cubic ordered ZnSe0.75S0.25 (P-43m, cubic) / r2SCAN / strongest Raman line: 200 cm-1 / strongest Raman line percent of area: 63 / strongest Raman line efficiency: 44 ×10⁻⁹ per cm per sr / total Raman efficiency: 70 ×10⁻⁹ per cm per sr / mean electronic permittivity: 6.15
theta-aluminum(III) oxide / r2SCAN / strongest Raman line: 252 cm-1 / strongest Raman line percent of area: 27 / strongest Raman line efficiency: 8.7 ×10⁻⁹ per cm per sr / total Raman efficiency: 32 ×10⁻⁹ per cm per sr / mean electronic permittivity: 2.97 [measured: Al2O3 (phase not stated): electronic permittivity 3.1]
AlB2-type chromium diboride / r2SCAN / strongest Raman line: 916 cm-1
tetragonal SrCuSF (P4/nmm, tetragonal) / r2SCAN / strongest Raman line: 93 cm-1 / strongest Raman line percent of area: 47 / strongest Raman line efficiency: 600 ×10⁻⁹ per cm per sr / total Raman efficiency: 1300 ×10⁻⁹ per cm per sr / mean electronic permittivity: 4.89
trigonal ordered Cd0.2Zn0.8Te (P3m1, trigonal) / r2SCAN+rVV10 and r2SCAN / strongest Raman line: 135 cm-1 / strongest Raman line percent of area: 14 / strongest Raman line efficiency: 39 ×10⁻⁹ per cm per sr / total Raman efficiency: 280 ×10⁻⁹ per cm per sr / mean electronic permittivity: 7.62
hexagonal RbMg(CO3)F (P-62m, hexagonal) / r2SCAN / strongest Raman line: 141 cm-1 / strongest Raman line percent of area: 32 / strongest Raman line efficiency: 23 ×10⁻⁹ per cm per sr / total Raman efficiency: 71 ×10⁻⁹ per cm per sr / mean electronic permittivity: 2.34
monoclinic ScSe2 (C2/m, monoclinic) / r2SCAN / strongest Raman line: 275 cm-1 / strongest Raman line percent of area: 29 / strongest Raman line efficiency: 5700 ×10⁻⁹ per cm per sr / total Raman efficiency: 20000 ×10⁻⁹ per cm per sr / mean electronic permittivity: 8.92
tetragonal Ag2MgSnS4 (P-42m, tetragonal) / r2SCAN / strongest Raman line: 325 cm-1 / strongest Raman line percent of area: 48 / strongest Raman line efficiency: 7700 ×10⁻⁹ per cm per sr / total Raman efficiency: 16000 ×10⁻⁹ per cm per sr / mean electronic permittivity: 5.96
Ag2ZnSiS4 (Pc) / r2SCAN / strongest Raman line: 398 cm-1 / strongest Raman line percent of area: 23 / strongest Raman line efficiency: 400 ×10⁻⁹ per cm per sr / total Raman efficiency: 1700 ×10⁻⁹ per cm per sr / mean electronic permittivity: 5.81
orthorhombic Sr2MgAs2 (Cmc21, orthorhombic) / r2SCAN+rVV10 and r2SCAN / strongest Raman line: 142 cm-1 / strongest Raman line percent of area: 19 / strongest Raman line efficiency: 300 ×10⁻⁹ per cm per sr / total Raman efficiency: 1600 ×10⁻⁹ per cm per sr / mean electronic permittivity: 7.43
BiVO4 (C2) / r2SCAN / strongest Raman line: 408 cm-1 / strongest Raman line percent of area: 28 / strongest Raman line efficiency: 490 ×10⁻⁹ per cm per sr / total Raman efficiency: 1700 ×10⁻⁹ per cm per sr / mean electronic permittivity: 4.53
hexagonal ordered WSe1.5S0.5 (P-6m2, hexagonal) / r2SCAN+rVV10 and r2SCAN / strongest Raman line: 255 cm-1 / strongest Raman line percent of area: 53 / strongest Raman line efficiency: 2400 ×10⁻⁹ per cm per sr / total Raman efficiency: 4500 ×10⁻⁹ per cm per sr / mean electronic permittivity: 11.54
trigonal SrMgZnF6 (P-31c, trigonal) / r2SCAN / strongest Raman line: 452 cm-1 / strongest Raman line percent of area: 46 / strongest Raman line efficiency: 6.9 ×10⁻⁹ per cm per sr / total Raman efficiency: 15 ×10⁻⁹ per cm per sr / mean electronic permittivity: 2.07
tetragonal Cu2BeSiSe4 (I-42m, tetragonal) / r2SCAN / strongest Raman line: 213 cm-1 / strongest Raman line percent of area: 43 / strongest Raman line efficiency: 5600 ×10⁻⁹ per cm per sr / total Raman efficiency: 13000 ×10⁻⁹ per cm per sr / mean electronic permittivity: 7.90
L21 Co2FeSi / r2SCAN / strongest Raman line: 273 cm-1
weberite-type Na2Te2O7 / r2SCAN / strongest Raman line: 741 cm-1 / strongest Raman line percent of area: 53 / strongest Raman line efficiency: 610 ×10⁻⁹ per cm per sr / total Raman efficiency: 1200 ×10⁻⁹ per cm per sr / mean electronic permittivity: 3.52
InSiS3 (P-31m) / r2SCAN+rVV10 and r2SCAN / strongest Raman line: 263 cm-1 / strongest Raman line percent of area: 77 / strongest Raman line efficiency: 3100 ×10⁻⁹ per cm per sr / total Raman efficiency: 4100 ×10⁻⁹ per cm per sr / mean electronic permittivity: 6.25
tetragonal SrAgTeF (P4/nmm, tetragonal) / r2SCAN / strongest Raman line: 72 cm-1 / strongest Raman line percent of area: 31 / strongest Raman line efficiency: 450 ×10⁻⁹ per cm per sr / total Raman efficiency: 1500 ×10⁻⁹ per cm per sr / mean electronic permittivity: 5.67
tetragonal PbZrO4 (I41md, tetragonal) / r2SCAN / strongest Raman line: 376 cm-1 / strongest Raman line percent of area: 25 / strongest Raman line efficiency: 500 ×10⁻⁹ per cm per sr / total Raman efficiency: 2000 ×10⁻⁹ per cm per sr / mean electronic permittivity: 5.47
monoclinic Ag5ScF8 (C2, monoclinic) / r2SCAN / strongest Raman line: 51 cm-1 / strongest Raman line percent of area: 14 / strongest Raman line efficiency: 23 ×10⁻⁹ per cm per sr / total Raman efficiency: 160 ×10⁻⁹ per cm per sr / mean electronic permittivity: 3.18
monoclinic NaTm(SO4)2 (P21/m, monoclinic) / r2SCAN / strongest Raman line: 1014 cm-1 / strongest Raman line percent of area: 29 / strongest Raman line efficiency: 62 ×10⁻⁹ per cm per sr / total Raman efficiency: 220 ×10⁻⁹ per cm per sr / mean electronic permittivity: 2.59
monoclinic Cu(C4H4N2)(SCN) (P21, monoclinic) / r2SCAN+rVV10 and r2SCAN / strongest Raman line: 2133 cm-1 / strongest Raman line percent of area: 30 / strongest Raman line efficiency: 1600 ×10⁻⁹ per cm per sr / total Raman efficiency: 5300 ×10⁻⁹ per cm per sr / mean electronic permittivity: 3.80
cubic BiRhS (P213, cubic) / r2SCAN / strongest Raman line: 167 cm-1 / strongest Raman line percent of area: 52 / strongest Raman line efficiency: 93000 ×10⁻⁹ per cm per sr / total Raman efficiency: 180000 ×10⁻⁹ per cm per sr / mean electronic permittivity: 24.54
antifluorite dimagnesium silicide / r2SCAN / strongest Raman line: 265 cm-1 / strongest Raman line percent of area: 100 / strongest Raman line efficiency: 430 ×10⁻⁹ per cm per sr / total Raman efficiency: 430 ×10⁻⁹ per cm per sr / mean electronic permittivity: 12.77 [measured: electronic permittivity 13.3 (300 K, quoted from Madelung's handbook)]
CaZnOSe (P63mc) / r2SCAN / strongest Raman line: 111 cm-1 / strongest Raman line percent of area: 24 / strongest Raman line efficiency: 76 ×10⁻⁹ per cm per sr / total Raman efficiency: 320 ×10⁻⁹ per cm per sr / mean electronic permittivity: 4.89
tetragonal Ba4SnTe5 (I4, tetragonal) / r2SCAN+rVV10 and r2SCAN / strongest Raman line: 119 cm-1 / strongest Raman line percent of area: 59 / strongest Raman line efficiency: 4100 ×10⁻⁹ per cm per sr / total Raman efficiency: 6900 ×10⁻⁹ per cm per sr / mean electronic permittivity: 6.59